DFT results

SnNiMgO<sub>4</sub> in Imma, No. 74
functional: r2SCAN meta-GGA
total magnetic moment per atom: 0.00 Bohr magnetons per atom

chalcopyrite AlAgSe<sub>2</sub>, rhodium dopant on an aluminum site, on 1 of 8 sublattice sites
functional: DD-RSH-CAM
remark: doubtful
calculated largest energy gap near the Fermi level: 1.185 eV
lab value: undoped AlAgSe2 (I-42d): band gap 2.55 eV